First-principles data

GeO$_2$ (C2/m, no. 12) by r2SCAN+U => bulk modulus 198 GPa [lab value: GeO2 (P42/mnm): bulk modulus = 247 GPa (powder, diamond-anvil X-ray diffraction)]
MgAuAl$_4$Ge$_2$ (R$\bar{3}$m, no. 166) by r2SCAN => bulk modulus 78 GPa
MgY$_3$N (Pm$\bar{3}$m, no. 221) by PBEsol => bulk modulus 77 GPa
CaNi$_4$Ga (Cmmm, no. 65) by r2SCAN => bulk modulus 135 GPa
ZrNi$_2$ (Cmcm, no. 63) by r2SCAN => bulk modulus 175 GPa
TlPbI$_3$ (R$\bar{3}$, no. 148) by HSE06 => bulk modulus 13 GPa
D022 MoNi$_3$ by r2SCAN => bulk modulus 256 GPa
Cu$_4$CdZnSn$_2$S$_8$ (P$\bar{4}$2m, no. 111) by r2SCAN+rVV10 => bulk modulus 78 GPa
CaNi2Cu4 (I4/mmm) by PBEsol => bulk modulus 130 GPa
CsYMo2O8 (P2/c) by r2SCAN => bulk modulus 39 GPa
SmCuZnAs$_2$ (P3m1, no. 156) by r2SCAN+U => bulk modulus 84 GPa
CaCuScTe$_2$Se (Cmcm, no. 63) by r2SCAN => bulk modulus 52 GPa
SrNi$_2$Sn (R$\bar{3}$m, no. 166) by r2SCAN => bulk modulus 69 GPa
Sr5ZnIn4 (P4/mmm) by r2SCAN => bulk modulus 30 GPa
BaCo$_3$V$_2$O$_8$(OH)$_2$ (R$\bar{3}$m, no. 166) by r2SCAN+U => bulk modulus 97 GPa
MoNi$_2$Ru (I$\bar{4}$m2, no. 119) by r2SCAN => bulk modulus 273 GPa
RbLaSi2Te2O12 (P-3) by r2SCAN+rVV10 => bulk modulus 96 GPa
ScPtGa (P$\bar{6}$2m, no. 189) by r2SCAN => bulk modulus 137 GPa
Y2Ni2In3 (C2/m) by r2SCAN => bulk modulus 88 GPa
LiCdSb (F$\bar{4}$3m, no. 216) by r2SCAN => bulk modulus 42 GPa
Ag$_2$BeSnTe$_4$ (I$\bar{4}$2m, no. 121) by r2SCAN+rVV10 => bulk modulus 48 GPa
Cd$_5$S$_4$Se (I4/m, no. 87) by PET-OMat-S (machine-learned potential) => bulk modulus 70 GPa
Ba$_2$Au$_4$ZnSi$_3$ (P$\bar{4}$m2, no. 115) by r2SCAN => bulk modulus 81 GPa
SrIrIn$_5$ (P4/mmm, no. 123) by r2SCAN => bulk modulus 63 GPa
MgTi$_2$MnIr$_2$Ga$_2$ (P$\bar{4}$m2, no. 115) by r2SCAN => bulk modulus 169 GPa
Sc$_2$O$_2$S (P6$_3$/mmc, no. 194) by r2SCAN => bulk modulus 151 GPa
Sc4Sn2C (I4/mmm) by r2SCAN => bulk modulus 84 GPa
Zr$_3$Cu$_2$NiGa$_3$ (P$\bar{6}$2m, no. 189) by PET-OMat-S (machine-learned potential) => bulk modulus 122 GPa
ScTi$_3$Fe$_8$ (R3m, no. 160) by r2SCAN => bulk modulus 137 GPa
MgHf$_3$Pd$_{12}$ (P4/mmm, no. 123) by r2SCAN => bulk modulus 176 GPa
BaRhIrSi2 (I-4m2) by r2SCAN => bulk modulus 80 GPa
Y$_2$NiF$_8$ (C2/m, no. 12) by r2SCAN+U => bulk modulus 98 GPa